Researchers measured NaInSe2 (CsCl2I type, R-3m, hexagonal axes, 12 atoms per cell) and found that its volume of the unit cell is 285.4 Å³.
When CsF (rock salt, Fm-3m, Z = 4, X-ray diffraction) is measured, the volume of the unit cell is 221.4 Å³.
When CsMnCl3 (CsMnCl3-I, rhombohedral, R-3m, hexagonal axes, 45 atoms per cell, single crystal, X-ray diffraction) is measured, the volume of the unit cell is 1257 Å³.
When TmIr2 (Fd-3m, 24 atoms per cell, diffraction) is measured, the volume of the unit cell is 418.2 Å³.
When Rh17S15 (miassite, Pm-3m, 64 atoms per cell, single crystal, X-ray diffraction) is measured, the volume of the unit cell is 973.8 Å³.
When H9C5N3O (P21/c, Z = 4, 294 K, diffraction) is measured, the volume of the unit cell is 619.7 Å³.
When H13PtC3N3Cl2O (P-1, 46 atoms per cell, 200 K, diffraction) is measured, the volume of the unit cell is 465.5 Å³.
When Cu3P2H2O9 (C2/c, 128 atoms per cell, diffraction) is measured, the volume of the unit cell is 1322 Å³.
When Rb2B2Se7 (C2/c, Z = 4, diffraction) is measured, the volume of the unit cell is 1222 Å³.
Researchers measured BiH9C3 (P-1, 26 atoms per cell, 150 K, diffraction) and found that its volume of the unit cell is 294.2 Å³.
When CsBa2Nb3O10 (P4/mmm, 16 atoms per cell, diffraction) is measured, the volume of the unit cell is 246.4 Å³.
Researchers measured Sr(ZnGe)2 (I4/mmm, Z = 2, powder XRD) and found that its volume of the unit cell is 205 Å³.